In the lab, K2CO3 (P21/c) shows a formation enthalpy of -1146 kJ/mol (298 K). K2CO3 (pearl ash) (space group #59) was studied in r²SCAN, where its E_form equals -1.86 eV/atom.
Within r²SCAN+rVV10, LiBiTe2 (space group P63mc) is found to have a density ρ of 6.67 g cm⁻³, a formation energy ΔE_cp relative to the most competing phases of 7 meV per atom and an atomization energy per atom of 2.90 eV/atom.
Within r²SCAN+rVV10, B7Se3 (space group #12) is found to have a density ρ of 3.86 g cm⁻³, a formation energy ΔE_cp relative to the most competing phases of -39 meV per atom and an atomization energy per atom of 5.42 eV/atom.
Within HSE, Rb4Ga4Sn19 (space group P-43n) is found to have a calculated minimum vertical gap between the valence and conduction bands of 1.09 eV.
CaYbO2 (space group #166) was studied in PBE0, where its magnetic moment equals 0.00 Bohr magnetons per atom.
Experimentally, Hf (P63/mmc) has a Debye temperature of 252 K (compiled low-temperature limit). Within GGA-PBEsol, hcp Hf (space group P63/mmc) is found to have an elastic-constant Debye temperature T_D of 242.4 K.
Within LDA (VWN), TiWGe4 (space group #123) is found to have an electronic density of states near the Fermi level (within about 0.2 eV) of 0.355 states/eV per atom.
TiNbMoAl5 (space group #123) was studied in r²SCAN, where its cell parameter a equals 3.915 Å, its c equals 8.219 Å, its density ρ equals 4.899 g cm⁻³ and its ⟨d_NN⟩ equals 2.768 Å.
Within MACE-MPA-0 (machine-learned potential), VNbCN (space group #25) is found to have a volume per atom of 10.2 Å³ per atom.
Ta5Ni6Sn6 (space group #144) was studied in r²SCAN, where its density ρ equals 10.50 g cm⁻³, its formation energy ΔE_cp relative to the most competing phases equals 11 meV per atom, its atomization energy per atom equals 5.36 eV/atom and its DOS at E_F equals 0.29 per eV per atom.
Within GGA-PBEsol, Mg2TiRu2 (space group #139) is found to have a volume per atom of 15.8 Å³ per atom.
Within r²SCAN, HfRuPt2 (space group #123) is found to have a volume per atom of 15.6 Å³ per atom.
ScTeCl (space group #12) was studied in r²SCAN+rVV10, where its density ρ equals 4.04 g cm⁻³, its formation energy ΔE_cp relative to the most competing phases equals 54 meV per atom and its atomization energy per atom equals 4.54 eV/atom.
Measurements on Nb0.4Mo0.6 (alloy, bcc, Im-3m) find a Debye temperature of 429.4 K (calorimetric). Within GGA-PBEsol, Nb2Mo3 (space group #166) is found to have a resistivity–mean free path product in the basal plane of 7.095 10⁻¹⁶ Ω m², a c-axis resistivity scaling figure of merit (ρ_0λ) of 7.387 10⁻¹⁶ Ω m², a Poisson's ratio from the Hill-averaged bulk and shear moduli of 0.324, a polycrystalline P-wave velocity of 6.143 km s⁻¹, a transverse sound velocity v_t of the polycrystalline aggregate of 3.136 km s⁻¹ and an elastic-constant Debye temperature T_D of 414.1 K.
Within r²SCAN, fcc calcium (space group #225) (biaxial ε_∥ = +1%, (111) plane) (remark: doubtful) is found to have an orientationally averaged unscreened plasma frequency of 4.708 eV and an unscreened plasma energy in the basal plane of 4.665 eV.
Within DFT-LDA, Li2CuPb (space group #216) (at the lattice parameters of Li2CuSn) is found to have a bulk modulus B of 82 GPa.